HSE06 hybrid DFT run on TiSiO4 (Cmmm) finished: calculated least direct gap = 2.76 eV, density = 4.29 g/cm³, energy above competing phases = 169 meV/atom
r2SCAN meta-GGA run on tetragonal LaCuIn6 (P4/mmm, tetragonal) finished: electrons per atom (filled shells, La 5d) = 2.0, band centre from the Fermi level (filled shells, La 5d) = -2.25 eV, electrons per atom (filled shells, La 4f) = 0.2, band centre from the Fermi level (filled shells, La 4f) = -1.03 eV, electrons per atom (filled shells, Cu 3d) = 9.7, band centre from the Fermi level (filled shells, Cu 3d) = -3.49 eV
r2SCAN meta-GGA run on orthorhombic Ba2NiRh2 (Immm, orthorhombic) finished: elastic constant (C11) = 110 GPa, elastic constant (C12) = 70.2 GPa, elastic constant (C13) = 28.4 GPa, elastic constant (C22) = 114 GPa, elastic constant (C23) = 49.7 GPa, elastic constant (C33) = 79.8 GPa
rev-vdW-DF2 run on tetragonal tetraberyllium boride (P4/nmm, tetragonal) finished: isotropic shear modulus = 150 GPa, isotropic Young's modulus = 331 GPa, isotropic Poisson's ratio = 0.104, elastic constant C11 = 372 GPa, elastic constant C12 = -13.0 GPa, elastic constant C13 = 57.7 GPa; vs observed: shear modulus 135 GPa (ceramic, contains BeO and BeB2 impurities and some porosity), Poisson's ratio 0.094 (ceramic, 1.5% voids)
r2SCAN+U run on Ni2P2O7 (C2/m) finished: percent change of axes for 1 percent of volume (a) = 0.37, percent change of axes for 1 percent of volume (b) = 0.39, percent change of axes for 1 percent of volume (c) = 0.30
r2SCAN+rVV10 run on C2/m Al2O3(100) on Fm-3m LiBr(110) finished: work of separation = 0.35 J/m², shortest distance across = 2.88 Å, interface dipole = 0.30 eV
HSE06 hybrid DFT run on rhombohedral InAl4N2As3 (R3m, rhombohedral) finished: density of states within about 0.2 eV of the Fermi level = 0.059 states/eV per atom
r2SCAN+U run on triclinic iron titanium trioxide (P1, triclinic) finished: Neel temperature = 20 K, mean field temperature = 65 K, Curie Weiss temperature = 44 K, magnon bandwidth = 15 meV, fastest magnon speed = 1.2 km/s; vs observed: FeTiO3 (ilmenite, R-3): Néel temperature -215 °C, Curie-Weiss temperature 17 K
r2SCAN+rVV10 run on WMo2Se2Te4 (P3m1) finished: lattice constant a = 3.451 Å, lattice constant c = 21.49 Å, density = 7.822 g/cm³, mean distance to the nearest neighbour = 2.658 Å, shortest distance from Te to its first shell of neighbours = 2.704 Å, longest distance from Te to its first shell of neighbours = 2.705 Å
r2SCAN with HSE06 band edges run on orthorhombic aluminium tetraoxycarbide (Cmc21, orthorhombic), C on the Al site, Wyck. 8b, frac. coords. 0.23 0.34 0.79 finished: transition level above valence band (+1/0) = 2.79 eV, transition level below conduction band (+1/0) = 2.40 eV, transition level above valence band (0/-1) = 3.09 eV, transition level below conduction band (0/-1) = 2.10 eV, transition level above valence band (-1/-2) = 4.86 eV, transition level below conduction band (-1/-2) = 0.32 eV
r2SCAN meta-GGA run on trigonal Ba3Ho2WO9 (P-3m1, trigonal) finished: formation energy = -3.30 eV per atom
r2SCAN meta-GGA run on amorphous SiO2/HfO2 with an oxide layer of Ba (remark: a learned potential made the glass) finished: threshold shift = -1.33 V, added thickness = 3.11 Å, energy per cation from its crystalline oxide = -1.42 eV
r2SCAN meta-GGA run on monoclinic La2Mg3Ni2In (Cm, monoclinic) finished: mean Bader basin volume (La) = 25.9 Å³, mean Bader basin volume (Mg) = 10.9 Å³, mean Bader basin volume (Ni) = 30.6 Å³, mean Bader basin volume (In) = 31.5 Å³
r2SCAN meta-GGA run on hexagonal Ce3Co11B4 (P6/mmm, hexagonal) finished: volume = 11.9 Å³ per atom; vs observed: volume 12.15 Å³/atom (diffraction)
r2SCAN meta-GGA run on monoclinic V6Ru5Rh (C2/m, monoclinic) finished: resistivity times mean free path along worst axis = 43.6 ×10⁻¹⁶ Ω m²
SevenNet-l3i5 (machine-learned potential) run on La2Ni2GeAs (P-6m2) finished: lowest optical phonon at the zone centre (negative if imaginary) = 63.50 cm⁻¹
r2SCAN meta-GGA run on brannerite cadmium metavanadate finished: highest phonon frequency = 969 cm-1, highest longitudinal phonon frequency at gamma = 969 cm-1, mean phonon frequency = 389 cm-1, Debye temperature of the mean phonon frequency = 746 K, widest phonon gap = 0 cm-1, zero point energy = 72.3 meV/atom
r2SCAN meta-GGA run on tetragonal NiCuZn2 (P4/mmm, tetragonal) finished: bulk modulus = 149 GPa
r2SCAN meta-GGA run on Sc5ZrRh4 (P4/mmm) finished: states at the Fermi level = 0.51 per eV per atom
r2SCAN+U run on orthorhombic caesium ferrate (Pnma, orthorhombic) finished: density = 4.36 g/cm³, energy above competing phases = 45 meV/atom
r2SCAN+rVV10 run on 3R graphite (carbon), substitutional Cl atom, 1/50 substitution (remark: doubtful: the k-mesh, or the interpolation on it, may be too coarse) finished: change in volume per atom = 2.959 %
r2SCAN meta-GGA run on orthorhombic Ti3SnO8 (Immm, orthorhombic) finished: magnetic moment = 0.00 μB per atom
r2SCAN meta-GGA run on tetragonal Hf3Ni4Bi2Sb2 (I-42m, tetragonal) finished: energy above hull = 11 meV/atom, cohesive energy = 4.81 eV/atom, density = 10.59 g/cm³, formation energy with spin-orbit coupling = -0.479 eV/atom
r2SCAN+rVV10 run on CdGeI4 (C2/m) finished: exfoliation energy = 13.0 meV/Å², exfoliation energy = 67 meV/atom, layer ionisation energy = 6.10 eV
r2SCAN meta-GGA run on rhombohedral MgCdZn3Se5 (R3m, rhombohedral) finished: hole mass (harmonic mean over directions) = 0.410 m_e
Boltzmann equation in r2SCAN run on orthorhombic CuB3SeS3 (Immm, orthorhombic) finished: share of the lattice thermal conductivity that is tunnelling between modes at 300 K by the Boltzmann equation in r2SCAN = 4.41 %, ratio of the lattice thermal conductivity in r2SCAN at 300 K in the best direction to that in the worst = 4.1, lattice thermal conductivity in r2SCAN at 300 K in the worst direction = 2.55 W/(m K), mean width of the phonons, as a share of their frequency, in r2SCAN at 300 K = 2.6 %, mean lattice thermal conductivity at 300 K by the Boltzmann equation in r2SCAN = 5.49 W/(m K)
r2SCAN meta-GGA run on HfNbZnIn (P4mm) finished: density = 10.12 g/cm³, mean distance to the nearest neighbour = 2.859 Å, lattice constant a = 2.967 Å, lattice constant c = 8.412 Å, mean distance from the Nb site to its 12 nearest neighbours = 2.948 Å
MS1 run on hexagonal stannous sulfide (P63mc, hexagonal), at 1.5 GPa finished: enthalpy relative to the rocksalt structure = 162.7 meV/atom
r2SCAN+rVV10 run on monoclinic CaBi2O4 (C2/m, monoclinic) finished: lattice thermal conductivity in its best direction at 300 K by the Boltzmann equation in r2SCAN = 6.35 W/(m K)
HSE06 + SOC run on CdP2 (Pna21), electrons finished: Seebeck coefficient at 300 K (doping 1e+18 per cm³) = -526 μV/K, Seebeck coefficient at 300 K (doping 1e+19 per cm³) = -330 μV/K, Seebeck coefficient at 300 K (doping 1e+20 per cm³) = -152 μV/K, Seebeck coefficient at 300 K (doping 1e+21 per cm³) = -45 μV/K
HSE06 hybrid DFT run on cubic ordered Ba0.5Sr0.25Ca0.25 (F-43m, cubic) finished: formation energy = 0.02 eV per atom
r2SCAN meta-GGA run on orthorhombic Pt6AuZn5 (Immm, orthorhombic) finished: bulk modulus = 198 GPa